1. YUO4 in P4/mmm, +1.6% biaxial strain in the (001) plane: DFT-HSE06 (remark: doubtful) computed band gap 0.0 eV
2. monoclinic VCr₂Li₃O₆ in No. 12: DFT-HSE06 computed band gap 3.0 eV
3. orthorhombic silicon disulfide in No. 43: DFT-HSE06 computed band gap 4.1 eV
4. hexagonal Rh₃ScB₂ in No. 191: DFT (LDA) computed band gap 0.0 eV
5. tetragonal AuAgFr₂Cl₆ in No. 139: DFT-r2SCAN computed band gap 0.8 eV
6. monoclinic SnNiSr in No. 12: DFT-r2SCAN computed band gap 0.0 eV
7. cubic SrBa₂TeO₆ in No. 225: DFT-r2SCAN computed band gap 4.3 eV
8. tetragonal InNi₃La₂Si₄ in No. 115: DFT-r2SCAN computed band gap 0.0 eV
9. monoclinic Mo₄Y₂O₁₅ in No. 14: HSEsol computed band gap 4.9 eV [observed: optical gap = 3.5 eV (roughly, from a Tauc plot for an indirect gap, at an unstated temperature, by diffuse reflectance, on a powder)]
10. Sr3Fe2O5 in Cmmm: DFT-HSE06 computed band gap 2.2 eV
11. Ti12Cu3Ni in I4/mmm, +1% uniaxial strain along [110]: optB88-vdW computed band gap 0.0 eV
12. monoclinic Mg₂CdSO₂ in No. 8: DSH computed band gap 2.5 eV